RbLiZnSe2 (I-4m2); SCAN+rVV10; atomic volume 23.8 Å^3/atom
AsCa3F3 (P21/m, monoclinic); HSE06 hybrid DFT; atomic volume 21.7 Å^3/atom
CaScBO4 (P21/m); r2SCAN meta-GGA; atomic volume 10.4 Å^3/atom [lab value: CaScBO4 (Pnma): volume 11.65 Å³/atom (296 K, diffraction)]
Ag3Cl6Rh (P21/c, monoclinic); r2SCAN meta-GGA; atomic volume 21.3 Å^3/atom
CuLa2LiO2Te2 (P-4m2, tetragonal); r2SCAN+D4; atomic volume 20.6 Å^3/atom
Cu2ZnGeSe2STe (P1); GAM; atomic volume 24.3 Å^3/atom
AuPd2Zr (I4/mmm, tetragonal); HSE06 hybrid DFT; atomic volume 16.6 Å^3/atom
ordered Sr1.5Ca0.5Zn (P4/mmm, tetragonal); SevenNet-0 (machine-learned potential); atomic volume 36.5 Å^3/atom
C40H24S2 (P-1), at 1 GPa; r2SCAN+D3(BJ); atomic volume 9.4 Å^3/atom [lab value: C40H24S2 (P-1) at ambient pressure: volume 10.57 Å³/atom (200 K, diffraction)]
MoS5Se3W3 (P3m1, trigonal); rVV10; atomic volume 19.6 Å^3/atom
Au4Ca11In9 (Cmmm, orthorhombic); r2SCAN meta-GGA; atomic volume 26.3 Å^3/atom
As2MgNaRbZn (Pmm2, orthorhombic); vdW-DF2; atomic volume 27.9 Å^3/atom
In5GaS8 (I-4); r2SCAN meta-GGA; atomic volume 23.4 Å^3/atom
Bi4Y2Zn (P-4m2, tetragonal); r2SCAN+rVV10; atomic volume 28.0 Å^3/atom
Ni0.938Cr0.062O (Fm-3m), random alloy; r2SCAN+U; atomic volume 9.2 Å^3/atom
C16H10HgN4S4 (C2, monoclinic); r2SCAN+rVV10; atomic volume 12.1 Å^3/atom [lab value: volume 12.51 Å³/atom (105 K, diffraction)]
FHLa2S2 (P-6m2, hexagonal); DFT (PBEsol); atomic volume 18.2 Å^3/atom
Li4ON2 (Imm2); r2SCAN meta-GGA; atomic volume 9.3 Å^3/atom
GaN4Sc2Y (R3m, rhombohedral); DFT (PBEsol); atomic volume 11.5 Å^3/atom
WRh2Ni (I4/mmm); r2SCAN meta-GGA; atomic volume 13.4 Å^3/atom
AlBiCsH (P3m1, trigonal); SG4; atomic volume 29.3 Å^3/atom
AlLiS2 (Pna21, orthorhombic); r2SCAN meta-GGA; atomic volume 19.9 Å^3/atom
IrTi (P4/mmm, tetragonal); DFT (PBEsol); atomic volume 14.6 Å^3/atom [lab value: volume 15.21 Å³/atom (diffraction)]
La6Mn2InGaS14 (P3), spins ferromagnetic; HSE06 hybrid DFT; atomic volume 23.5 Å^3/atom